At the r2SCAN meta-GGA level, La3Mn4Sn4 (Immm) shows a highest magnetic moment on any atom of 4.05 μB, a magnetization of 0.00 T, a magnitude of the spin polarization at the Fermi level of 0.00 % and a min(E_non-FM) − E_FM of -109 meV per magnetic atom.

At the r2SCAN meta-GGA level, orthorhombic gallium ferrite (Pna21) shows a highest magnetic moment on any atom of 3.73 μB, a magnetization of 0.00 T and a min(E_non-FM) − E_FM of -246 meV per magnetic atom. When FeGaO3 (Pna21) is measured, the ordered moment is 4.5 μB (Pc2_1n, for Fe, Fe2 site) and the saturation moment per atom is 0.09 μB (orthorhombic Pc2_1n, ceramic, 5 K, vibrating sample magnetometry).

According to r2SCAN meta-GGA, Li2NbF6 (P-31m) (remark: the magnetic order is undecided) has a highest magnetic moment on any atom of 0.50 μB, a magnetization of 0.12 T and a min(E_non-FM) − E_FM of 0.0 meV per magnetic atom.

At the r2SCAN meta-GGA level, HfTi5Sb2 (P-4m2) shows a highest magnetic moment on any atom of 0.66 μB, a magnetization of 0.37 T, a magnitude of the spin polarization at the Fermi level of 10 % and a min(E_non-FM) − E_FM of 10 meV per magnetic atom.

At the r2SCAN meta-GGA level, Ni6AlGe (Fm-3m) shows a highest magnetic moment on any atom of 0.25 μB, a magnetization of 0.16 T, a magnitude of the spin polarization at the Fermi level of 67 % and a min(E_non-FM) − E_FM of 11 meV per magnetic atom.

According to r2SCAN meta-GGA, GdAlO2 (P-3) (remark: the magnetic order is undecided) has a highest magnetic moment on any atom of 7.22 μB, a magnetization of 0.18 T, a magnitude of the spin polarization at the Fermi level of 1 % and a min(E_non-FM) − E_FM of -5 meV per magnetic atom.

At the r2SCAN meta-GGA level, vanadium sesquioxide (Fddd) shows a highest magnetic moment on any atom of 1.40 μB, a magnetization of 0.00 T and a min(E_non-FM) − E_FM of -76 meV per magnetic atom. Experimentally, V2O3 (phase not stated) has an ordered moment of 1.2 μB (for V, antiferromagnetic insulating phase).

According to r²SCAN+rVV10, Cr5Ge3C (P63/mcm) has a highest magnetic moment on any atom of 2.63 μB, a magnetization of 0.90 T, a magnitude of the spin polarization at the Fermi level of 72 % and a min(E_non-FM) − E_FM of -15 meV per magnetic atom.

At the r2SCAN meta-GGA level, TiNi7 (P4/mmm) shows a highest magnetic moment on any atom of 0.80 μB, a magnetization of 0.37 T, a magnitude of the spin polarization at the Fermi level of 72 % and a min(E_non-FM) − E_FM of 20 meV per magnetic atom.

According to r²SCAN+U, GeVO(PO4) (P-1) has a highest magnetic moment on any atom of 1.54 μB, a magnetization of 0.00 T and a min(E_non-FM) − E_FM of -1 meV per magnetic atom.

According to HSE06 hybrid DFT, Ca2FePdO6 (P21/c) has a highest magnetic moment on any atom of 3.30 μB and a magnetization of 0.00 T.

At the r2SCAN meta-GGA level, La8Fe4Ti4SiAs3N12 (P4mm) shows a highest magnetic moment on any atom of 2.92 μB, a magnetization of 0.02 T, a magnitude of the spin polarization at the Fermi level of 57 % and a min(E_non-FM) − E_FM of -179 meV per magnetic atom.

At the r2SCAN meta-GGA level, LiLa2O3 (Immm) (remark: the magnetic order is undecided) shows a highest magnetic moment on any atom of 0.05 μB, a magnetization of 0.08 T and a magnitude of the spin polarization at the Fermi level of 7 %.

According to r2SCAN meta-GGA, La9Ni5O19 (Fmm2) (remark: the magnetic order is undecided) has a highest magnetic moment on any atom of 1.52 μB, a magnetization of 0.02 T and a min(E_non-FM) − E_FM of -48 meV per magnetic atom.

At the r2SCAN meta-GGA level, Hf2Ni21B6 (Fm-3m) (remark: the magnetic order is undecided) shows a highest magnetic moment on any atom of 0.15 μB, a magnetization of 0.02 T, a magnitude of the spin polarization at the Fermi level of 7 % and a min(E_non-FM) − E_FM of 1 meV per magnetic atom.

According to r²SCAN+U, CoV3O9 (C2/c) has a highest magnetic moment on any atom of 3.01 μB, a magnetization of 0.00 T and a min(E_non-FM) − E_FM of -13 meV per magnetic atom.